First-principles data

crystal, symmetry, case, theory, remark, result, measured
CsTlSe2H2, I4/m, -, r²SCAN+rVV10 shifted to the HSE06 gap, -, ordinary refractive index at 589 nm 2.51; refractive index nc at 589 nm 2.41, -
La2Rh6As3, P-62m, -, r2SCAN, -, mean Bader atomic volume of lanthanum 19.8 Å³; mean Bader atomic volume of rhodium 17.8 Å³; mean Bader atomic volume of arsenic 17.7 Å³, -
In5Th3(111), Cmcm, "In-terminated, with In and Th beneath", r2SCAN, -, surface energy σ 1.04 J m-2, -
Th2ZnMgN4, Pmm2, -, PET-OMat-S+D3(BJ) (machine-learned potential), -, formation energy per atom -1.18 eV atom⁻¹, -
SnCrRh2, P4/mmm, 119Sn Mössbauer spectrum, r2SCAN, -, Sn Mössbauer shift δ (w.r.t. CaSnO3 or SnO2) 1.36 mm/s; ΔEQ(Sn) -0.26 mm/s; Vzz at the Sn nucleus 3.18 ×10²¹ V/m²; asymmetry parameter η of the Sn EFG tensor 0.00, -
Al6Ga2Rh, P-62m, -, HSE03+SOC, -, atomic volume 16.4 Å^3/atom, -
ZnEuGeS4, Fddd, -, r2SCAN, -, magnetization 0.26 T; spin polarization at EF 19 %, -
tolovkite (IrSbS), P213, holes, HSE06+SOC, -, absolute Seebeck coefficient S(T = 900 K) at doping level N = 1e+18 cm⁻³ 696 μV K⁻¹; absolute Seebeck coefficient S(T = 900 K) at doping level N = 1e+19 cm⁻³ 498 μV K⁻¹; absolute Seebeck coefficient S(T = 900 K) at doping level N = 1e+20 cm⁻³ 303 μV K⁻¹; absolute Seebeck coefficient S(T = 900 K) at doping level N = 1e+21 cm⁻³ 129 μV K⁻¹, -
cesium silver indium chloride double perovskite, Fm-3m, -, PBEsol, without LO-TO splitting, highest-frequency Γ mode without LO–TO splitting 276 1/cm, "highest zone-centre phonon = 298 cm⁻¹ (powder, Raman spectroscopy)"
α-bismuth arsenate, -, "nitrogen incorporated on the oxygen sublattice, Wyckoff 4e, x = 0.36, y = 0.6, z = 0.03", r²SCAN with HSE06 band edges, -, photoluminescence linewidth at 300 K for recombination of a conduction-band electron with the defect in charge state 0 0.70 eV, -
ZnAl2Te4 (zinc aluminum telluride), P-42m, -, r²SCAN+rVV10, -, effective mass of holes in the a–b plane 0.53 m_0; mh* along c 0.87 m_0, -
Sn2Co3La, P6_3/mmc, -, r2SCAN, -, mean Bader charge on lanthanum atoms 1.37 e; mean Bader charge on cobalt atoms -0.15 e; mean Bader charge on tin atoms -0.46 e, -
TaNbRu3, Cmcm, -, HSE06, -, electronic DOS in a window of about ±0.2 eV centered on the Fermi energy 0.384 states/eV per atom, -
NiYBC, P4/nmm, electrons, r²SCAN+SOC, "The undoped crystal's own electrons and holes change the coefficient by 10 μV/K or more up to 10²¹ per cm³ at 300 K, up to 10²¹ at 600 K and up to 10²¹ at 900 K, and the second set's often at heavier doping and lower temperature too. Those values hang on the overlap, and on giving electrons and holes the same relaxation time. r2SCAN can close a real gap. HSE06 gives these bands no gap", largest ratio of power factor to scattering time at 300 K 0.56 ×10¹⁰ W/(m K² s); largest ratio of power factor to scattering time at 600 K 1.7 ×10¹⁰ W/(m K² s); largest ratio of power factor to scattering time at 900 K 4.2 ×10¹⁰ W/(m K² s), -
CuAl2Cl8, P21/c, -, r²SCAN+U+rVV10, -, Curie point temperature 0.75 K; mean-field transition temperature TMF 1.1 K; Weiss constant θ 1.1 K; magnon band width 0.93 meV; magnon stiffness 3.3 meV Å²; exchange stiffness constant 0.00 pJ/m, -
Rh6YGe4, P-6m2, -, r2SCAN, "metallic, and in good metals electrons carry most of the heat", K/μ 2.39; longitudinal elastic wave velocity (vl) 5.60 km s⁻¹; transverse sound velocity 2.90 km s⁻¹; average sound speed v_avg 3.25 km s⁻¹; Debye temperature 389 K; κ_min 1.0 W m⁻¹ K⁻¹, -